DFT results

crystal	space group	case	experimental value	method	B0 [GPa]
tetragonal Au8Mn	I4/mmm, No. 139	-	-	DFT-r2SCAN	147
orthorhombic Al4SbAs3	Amm2, No. 38	-	-	MACE-MPA-0 (machine-learned potential)	71
hexagonal Al2NiTi6	P-62m, No. 189	-	-	DFT-r2SCAN	130
cubic InAg2Th	Fm-3m, No. 225	-	-	DFT-r2SCAN	94
orthorhombic In3Zn2Nd2	Cmcm, No. 63	-	-	DFT-r2SCAN	66
triclinic CrZnY2O6	P-1, No. 2	-	-	r2SCAN+U	167
tetragonal AlCd4Y5	P4/mmm, No. 123	-	-	DFT-r2SCAN	62
cubic Ti4Pd3CaO12	Im-3, No. 204	-	-	DFT-r2SCAN	232
tetragonal ThB4	P4/mbm, No. 127	-	-	DFT-r2SCAN	204
cubic Nb3As	Pm-3n, No. 223	-	-	DFT-r2SCAN	187
tetragonal AuCuPd2	P4/mmm, No. 123	-	-	DFT-r2SCAN	170
BaZnCl4	Pbcn	-	-	r2SCAN+rVV10	29
tetragonal SnGa4Pt3Sr2	P-4m2, No. 115	-	-	DFT-r2SCAN	92
mullite-type Al4Bi2O9	-	-	bulk modulus 122 GPa (synchrotron powder XRD in diamond anvil cell)	r2SCAN+rVV10	127
tetragonal Fe2YGeP	I4mm, No. 107	-	-	DFT-r2SCAN	123
rhombohedral Rh3Ba8S	R-3m, No. 166	-	-	r2SCAN+rVV10	13
Sc3BiSbTe	P2/m	1 + 1 superlattice	-	PET-OMAD-S (machine-learned potential)	71
AlSb	-	-	bulk modulus 58 GPa (zincblende)	r2SCAN+rVV10	57
orthorhombic ScCu3O6	Cmmm, No. 65	-	-	DFT-r2SCAN	194
tetragonal Pt6PdV	P4/mmm, No. 123	-	-	DFT-r2SCAN	252
hexagonal Zn3CoNb2	P63/mmc, No. 194	-	-	DFT-r2SCAN	163
Ti6CoSe2	P-62m	-	-	DFT-r2SCAN	147
hexagonal TaC	P63/mmc, No. 194	-	TaC (rock salt, Fm-3m): bulk modulus 283 GPa (single crystal, from measured single-crystal elastic constants)	DFT-r2SCAN	339
orthorhombic CaC2	Immm, No. 71	-	CaC2 (CaC2-I, tetragonal, I4/mmm): bulk modulus 62 GPa (powder, in situ high-pressure XRD)	DFT-r2SCAN	62
tetragonal Al4Ru5Sc	P4/mmm, No. 123	-	-	DFT-r2SCAN	201
CoRh2Se4	C2/m	-	-	DFT-r2SCAN	84
monoclinic In2MgCa2	C2/m, No. 12	-	-	DFT-r2SCAN	36
β-U2Na2O7	-	-	-	DFT-r2SCAN	71
tetragonal Ir9V2Ti	P4/mmm, No. 123	-	-	DFT-r2SCAN	338
tetragonal Ga7AuBa2	P-4m2, No. 115	-	-	DFT-r2SCAN	56
monoclinic IrGaCa2O6	C2/m, No. 12	-	-	DFT-r2SCAN	184
Pd3Cu2Au3	Immm	-	-	DFT-r2SCAN	168